PbWO₅ (Cm) by PET-OMat-S (machine-learned potential) → lowest optical phonon at the zone centre (negative if imaginary) 41.95 cm⁻¹
Gd₃(BO₃)₂F₃ (C2/c) by DFT (r2SCAN) → rms displacement along one axis at 298 K (Gd) 0.069 Å, rms displacement along one axis at 298 K (B) 0.072 Å, rms displacement along one axis at 298 K (O) 0.080 Å, rms displacement along one axis at 298 K (F) 0.103 Å
C₄H₈N₁₀O₂ (P1̄) by r²SCAN+rVV10 shifted to the HSE06 gap → refractive index at long wavelengths 1.80, electronic permittivity 3.25, refractive index at 589 nm 1.88, birefringence at long wavelengths 0.582, birefringence at 589 nm 0.731, onset of direct absorption at 1 per μm 3.20 eV
cadmium(II) bromide (P6₃mc) by HSE06+D3 → calculated least direct gap 4.09 eV, calculated band gap with spin-orbit coupling 3.92 eV, density 5.38 g/cm³; vs experimental value: CdBr2 (C19, R-3m): density 5.192 g/cm³; CdBr2 (R-3m): band gap 4.5 eV, optical gap 4.96 eV (lowest exciton absorption band)